Computed values

Q: What does SevenNet-0 (machine-learned potential) give for rhombohedral Al5N2P2Sb [R3m]?
A: The Voigt–Reuss–Hill shear modulus is 24.55 GPa, the isotropic Young's modulus in the Voigt–Reuss–Hill (VRH) scheme is 66.58 GPa, the elastic stiffness constant C11 is 98.20 GPa, the elastic stiffness constant C12 is 52.94 GPa, the elastic stiffness constant C13 is 64.84 GPa and the elastic stiffness constant C33 is 154.7 GPa.

Task: estimate the r²SCAN result for beta-cristobalite SiO2 [I-42d] (under biaxial strain of -2.4% in the (100) plane).
Answer: volume per atom 14 Å³/atom
Measurements on unstrained SiO2 (P3221) find a volume of 12.55 Å³/atom (diffraction).

Q: What does r²SCAN give for orthorhombic GaPtScSi [Cmc2_1]?
A: The average atomic basin volume of scandium from Bader analysis is 11.0 Å^3, the average atomic basin volume of platinum from Bader analysis is 23.3 Å^3, the average atomic basin volume of gallium from Bader analysis is 15.1 Å^3 and the average atomic basin volume of silicon from Bader analysis is 15.2 Å^3.

Q: What does r²SCAN+rVV10 give for Ba2PdPt3Bi4 [P-4m2]?
A: The N(EF) with SOC is 0.54 per eV per atom.

Task: estimate the r²SCAN result for Ti2Ag5 [I4/mmm] (+1.5% uniaxial strain along [100], other dimensions held).
Answer: theoretical band gap 0.0 eV

Q: What does r²SCAN give for ThNi2P2 [Pnma]?
A: The K0 is 152 GPa.

Task: estimate the r²SCAN+rVV10 result for monoclinic TaKS4 [C2/c].
Answer: elastic stiffness C46 1.5 GPa

Q: What does r²SCAN+rVV10 give for monoclinic FeNi2Se3 [P2_1/m]?
A: The D(EF) is 0.58 per eV per atom.

Task: estimate the PET-OMat-S (machine-learned potential) result for rhombohedral Al2CuNi [R3m].
Answer: minimum optical phonon frequency ω_min at the Γ point (imaginary modes negative) 91.33 cm⁻¹

Q: What does r²SCAN+U+rVV10 give for rhombohedral MnAg6Cl12 [R-3]?
A: The Ag 4d electron count per atom (filled states) is 9.7, the occupied Ag 4d band center relative to the Fermi level is -2.82 eV, the Mn 3d electron count per atom (filled states) is 5.1, the occupied Mn 3d band center relative to the Fermi level is -3.76 eV, the Cl 3p electron count per atom (filled states) is 5.5 and the occupied Cl 3p band center relative to the Fermi level is -2.80 eV.

Q: What does GGA-PBEsol give for the (100) surface plane of tetragonal Ni2PdCo [I-4m2] (film thickness 8.9 Å)?
A: The density of states N(E) averaged over approximately EF ± 0.2 eV is 1.377 states/eV per atom, the electron spin polarization in an energy window around EF is -80.89 % and the largest single-site spin moment (m_max) is 2.024 μB.

Q: What does r²SCAN with HSE06 band edges give for Li_Sr in tetragonal TaGaSr2O6 [I4/m] (at the allowed chemical potentials that minimize its formation energy)?
A: The defect formation energy with EF halfway between the VBM and CBM is 0.55 eV.

Q: What does r²SCAN+rVV10 give for amorphous titanium aluminum hafnium oxide (Al/(Ti+Al+Hf) = 0.33, Hf/(Ti+Al+Hf) = 0.27) (remark: a learned potential made the glass)?
A: The minimum thermal conductivity at room temperature (Cahill-Pohl model) is 1.1 W/(m K), the Cahill–Pohl κ_min in the high-temperature limit is 1.3 W/(m K), the longitudinal sound velocity is 5.93 km/s and the transverse sound velocity vt is 3.14 km/s.

Task: estimate the r²SCAN+rVV10 result for Ba3AlSe4Cl [Pnma].
Answer: dE_g/dP 1.9 meV/GPa, theoretical ∂Eg/∂(ln V) -0.07 eV, theoretical slope of the minimum direct gap vs. ln(V/V0) -0.26 eV and modulus of hydrostatic compression 39.1 GPa

Task: estimate the r²SCAN result for rock-salt CaSe (temperature: 300).
Answer: largest principal value of the r2SCAN BTE lattice thermal conductivity tensor at room temperature 16.30 W/(m K), isotope-pure κph at room temperature, averaged over directions (BTE, r2SCAN) 18.01 W/(m K), four-phonon contribution to the total scattering rate of heat-carrying phonons at room temperature (BTE, r2SCAN) 13.4 %, phonon mean-free-path at a normalised accumulated thermal conductivity of 0.5 at room temperature (Peierls–Boltzmann equation, r²SCAN) 36.9 nm, a-axis lattice thermal conductivity at room temperature (r2SCAN, phonon BTE) 16.30 W/(m K) and lattice thermal conductivity along the b axis at room temperature (BTE, r2SCAN) 16.30 W/(m K)

Task: estimate the r²SCAN+U shifted to the HSE06 gap result for triclinic V4Mn3Cs3O16 [P-1].
Answer: theoretical absorption edge offset above Eg 0.47 eV, absorption threshold for vertical transitions at α = 10 μm⁻¹ 4.32 eV, α_dir(589 nm) 0.00 per μm and ideal solar cell efficiency η (thickness L = 0.5 μm, direct absorption) 7.0 %